Simulation summary

SrHgZnF6 (space group P-31c, no. 163) by r²SCAN => E_form -2.8 eV atom⁻¹
VSiP (space group P4/nmm) by GAM => E_form -0.6 eV atom⁻¹
Ta2IrS6 (space group C2/m, no. 12) by r2SCAN+rVV10 => E_form -0.9 eV atom⁻¹
Pb2OSe (space group C2/c) by r²SCAN => E_form -0.9 eV atom⁻¹
InSe (indium(II) selenide) (space group I41/a, no. 88) by r2SCAN+rVV10 => E_form -0.4 eV atom⁻¹ [experiment: InSe (phase not stated): formation enthalpy = -28 kcal/mol, or -0.607 eV/atom (298 K)]
beta-Al2TiO5 (space group Cmcm) by HSE06 => E_form -3.2 eV atom⁻¹ [experiment: formation enthalpy = -2607.1 kJ/mol, or -3.3776 eV/atom (rhomb, 298 K)]
Sc2AgGa2 (space group P4/mbm, no. 127) by r²SCAN => E_form -0.6 eV atom⁻¹
Au2Ga2Te3Se (space group C2, no. 5) by HSEsol => E_form -0.3 eV atom⁻¹
HfFe4Rh (space group F-43m, no. 216) by r²SCAN => E_form -0.2 eV atom⁻¹
Pb3Zn3Se5Te (space group P3m1) by HSE06 => E_form -0.5 eV atom⁻¹
Pd3Bi2Sb2 (space group C2/m, no. 12) by r²SCAN => E_form -0.2 eV atom⁻¹
GdCmS3 (space group Pnma) by r²SCAN => E_form -2.3 eV atom⁻¹
Ti30WMo6N39 (space group P-31m, no. 162) by r²SCAN => E_form -1.6 eV atom⁻¹
La3MnC3 (space group Cmcm, no. 63) by r²SCAN => E_form -0.2 eV atom⁻¹
L21 Cu2NiSn by r2SCAN, corrected for spin-orbit coupling => E_form 0.1 eV atom⁻¹ [experiment: Cu2NiSn (alloy, Fm-3m): formation enthalpy = -56.39 kJ/mol (298 K, tin solution drop calorimetry)]
Ni2FeRuO6 (space group R3, no. 146) by r2SCAN+U => E_form -1.3 eV atom⁻¹
HfZr2 (space group P6/mmm, no. 191) by r²SCAN => E_form 0.0 eV atom⁻¹
double perovskite Ca3ReO6 by r²SCAN => E_form -2.8 eV atom⁻¹
Ba2CdSeO6 (space group Fm-3m, no. 225) by mBEEF => E_form -1.9 eV atom⁻¹
Zr6Sn2Ge (space group P-62m, no. 189) by r²SCAN => E_form -0.7 eV atom⁻¹
SrAuP (space group Pmmm, no. 47) by MS-PBEl (remark: doubtful: it includes the strain energy of another functional's geometry) => E_form -0.8 eV atom⁻¹
NdP3O9 (neodymium metaphosphate) (space group C2221, no. 20) by r²SCAN => E_form -2.7 eV atom⁻¹
LiTe (space group Pmmn, no. 59) by r2SCAN+D4 => E_form -0.7 eV atom⁻¹
MgIr2Ga (space group Fm-3m, no. 225) by PBEsol => E_form -0.4 eV atom⁻¹
Ag2PtBr8 (space group C2/m, no. 12) by r2SCAN+rVV10 => E_form -0.3 eV atom⁻¹
Cu2HgPbS3Se (space group Cc, no. 9) by HSE06 (remark: doubtful: it includes the strain energy of another functional's geometry) => E_form -0.2 eV atom⁻¹
Ni2RhP2 (space group Cmcm, no. 63) by r²SCAN => E_form -0.5 eV atom⁻¹
Ni2Ga2Sn (space group P-3m1, no. 164) by r²SCAN => E_form -0.2 eV atom⁻¹
LaMg3Ag2 (space group P6/mmm, no. 191) by r²SCAN => E_form -0.2 eV atom⁻¹
WO(P2O7) (space group Pnma) by r2SCAN+rVV10 => E_form -2.3 eV atom⁻¹
TiNbFe (space group Imma, no. 74) by r²SCAN => E_form 0.1 eV atom⁻¹
TiNbSn2 (space group Pmm2, no. 25) by r²SCAN => E_form -0.2 eV atom⁻¹